| Compound | Symmetry | Method | Mean linear thermal expansion coefficient at 300 K [10⁻⁶/K] | Mean Grüneisen parameter at 300 K | Heat capacity at constant pressure at 300 K [J/(mol K)] | Entropy at 298.15 K [J/(mol K)] | measured |
|---|---|---|---|---|---|---|---|
| Ti2VB6 | R-3m | PET-OMAD-S (machine-learned potential) | 5.140 | 1.256 | 133.11 | 85.221 | - |
| W | - | PBEsol | 4.431 | 1.706 | 24.17 | 32.98 | linear thermal expansion coefficient = 4.6 10⁻⁶/K (bcc, 300 K), Grüneisen parameter = 1.62 (derived from expansion, compressibility and heat capacity), heat capacity = 24.5 J/(mol K), standard entropy = 32.6 J/(mol K) (298.15 K, evaluated compilation) |
| AlB2-type HfB2 | P6/mmm | PBEsol | 4.681 | 1.365 | 48.30 | 41.31 | linear thermal expansion coefficient = 5.3 10⁻⁶/K (hexagonal, ceramic, 293 to 1273 K), heat capacity = 49.45 J/(mol K) (298 K), standard entropy = 10.2 cal/(mol K) (298 K) |
| C₄Ta₃Ti | Pm-3m, No. 221 | PET-OMAD-S (machine-learned potential) | 6.222 | 1.933 | 146.08 | 155.28 | - |